Computed values

Formula  Space group  Case  Theory  Result  experiment
SnMnSr  No. 129  -  hybrid DFT (HSE06)  computed smallest direct band-gap energy Eg,dir 0.20 eV  -
Ta2O5 (ditantalum pentoxide)  No. 5  -  GW (G0W0 from r²SCAN)  computed smallest direct band-gap energy Eg,dir 4.50 eV; quasiparticle renormalization factor Z at the VBM 0.76; quasiparticle residue at the bottom of the conduction band 0.80; computed band gap with SOC 4.01 eV; computed SOC-corrected minimum direct gap 4.47 eV  Ta2O5 (Amm2): band gap = 4.0 eV (powder, diffuse reflectance); Ta2O5 (phase not stated): band gap = 4.0 eV (n-type)
HfZrO4  P21  -  hybrid DFT (HSE06)  computed smallest direct band-gap energy Eg,dir 5.85 eV; computed band gap with SOC 5.68 eV; computed SOC-corrected minimum direct gap 5.84 eV  -
RhSc6O12  No. 148  -  hybrid DFT (HSE06)  computed smallest direct band-gap energy Eg,dir 1.47 eV  -
GaSrAsO  No. 186  -  r²SCANh  computed smallest direct band-gap energy Eg,dir 2.30 eV; D_calc 4.99 g/cm3  -
MgZrO3  R3c  -  hybrid DFT (HSE06)  computed smallest direct band-gap energy Eg,dir 6.46 eV  -
TaSb3O7  P-1  -  r²SCAN+rVV10  computed smallest direct band-gap energy Eg,dir 2.75 eV  -
PuNa6O6  No. 148  -  DFT (r2SCAN)  computed smallest direct band-gap energy Eg,dir 0.95 eV  -
NaAgRuCl6  P-31c  -  hybrid DFT (HSE06)  computed smallest direct band-gap energy Eg,dir 1.46 eV  -
ZrCeBa2S6  No. 14  -  hybrid DFT (HSE06)  computed smallest direct band-gap energy Eg,dir 2.29 eV; computed band gap with SOC 2.00 eV  -
Fe5P6TeO24  P1  -  hybrid DFT (HSE06)  computed smallest direct band-gap energy Eg,dir 0.58 eV; computed band gap with SOC 0.59 eV  -
SnTaP3O12  No. 161  -  hybrid DFT (HSE06)  computed smallest direct band-gap energy Eg,dir 5.61 eV; computed band gap with SOC 5.50 eV; computed SOC-corrected minimum direct gap 5.50 eV  -
SeF  No. 1  -  hybrid DFT (HSE06)  computed smallest direct band-gap energy Eg,dir 2.33 eV; computed band gap with SOC 2.02 eV  -
BiOF (bismuthyl fluoride)  No. 62  -  hybrid DFT (HSE06)  computed smallest direct band-gap energy Eg,dir 4.63 eV; computed band gap with SOC 4.12 eV; computed SOC-corrected minimum direct gap 4.19 eV  BiOF (P4/nmm): band gap = 3.4 eV, band gap = 3.93 eV (powder, diffuse reflectance)
CdCu2GeSe2S2  No. 5  -  hybrid DFT (HSE06)  computed smallest direct band-gap energy Eg,dir 1.24 eV; computed band gap with SOC 1.21 eV  -
K2PbO3  P63/mcm  -  hybrid DFT (HSE06)  computed smallest direct band-gap energy Eg,dir 2.52 eV; computed band gap with SOC 2.42 eV; computed SOC-corrected minimum direct gap 2.52 eV  -
Cm(CO3)F  No. 189  -  hybrid DFT (HSE06)  computed smallest direct band-gap energy Eg,dir 6.51 eV; computed band gap with SOC 5.86 eV  -
PbTl4Te3  No. 140  structure from r2SCAN with the rVV10 vdW correction  DD-RSH-CAM  computed smallest direct band-gap energy Eg,dir 0.19 eV  band gap = 0.19 eV (tetragonal, single crystal, ellipsometry / UV-vis diffuse reflectance)
Ca2PbUS6  R3  -  r²SCAN+rVV10  computed smallest direct band-gap energy Eg,dir 0.68 eV; computed band gap with SOC 0.44 eV  -
NpCdRbTe3  No. 11  -  hybrid DFT (HSE06)  computed smallest direct band-gap energy Eg,dir 1.64 eV  -
TiMn3Ca2Sr2O12  No. 6  -  hybrid DFT (HSE06)  computed smallest direct band-gap energy Eg,dir 2.10 eV  -
Sr5As3H  No. 193  -  hybrid DFT (HSE06)  computed smallest direct band-gap energy Eg,dir 1.31 eV; computed band gap with SOC 1.24 eV  -
Mn2Sr3O8  No. 166  -  hybrid DFT (HSE06)  computed smallest direct band-gap energy Eg,dir 3.63 eV  -
WV2Se4S2  No. 156  -  hybrid DFT (HSE06)  computed smallest direct band-gap energy Eg,dir 1.18 eV; computed band gap with SOC 0.73 eV  -